Simulation summary

BaAg₂SnS₄ (I222) by r²SCAN+rVV10 -> shear modulus 18 GPa, Young's modulus 46 GPa
LaBeAl3 (I4mm) by r2SCAN -> shear modulus 65 GPa, Young's modulus 154 GPa
NiSi(BO₃)₂ (R3̄) by r²SCAN+U -> shear modulus 126 GPa, Young's modulus 314 GPa
BaP₂N₄ (P6₃22) by r2SCAN -> shear modulus 87.1 GPa, Young's modulus 221 GPa
MoReC (P6₃mc) by r2SCAN -> shear modulus 153 GPa, Young's modulus 402 GPa
FeAl₂O₄ (I4₁/amd) by r²SCAN+U -> shear modulus 85.9 GPa, Young's modulus 226 GPa; vs experiment: FeAl2O4 (Fd-3m): shear modulus = 84.5 GPa (single crystal, MHz ultrasonics)
La₄O₅Se (P3̄m1) by r2SCAN -> shear modulus 45 GPa, Young's modulus 119 GPa
Pd₂CuZn (P4/mmm) by r2SCAN -> shear modulus 60 GPa, Young's modulus 160 GPa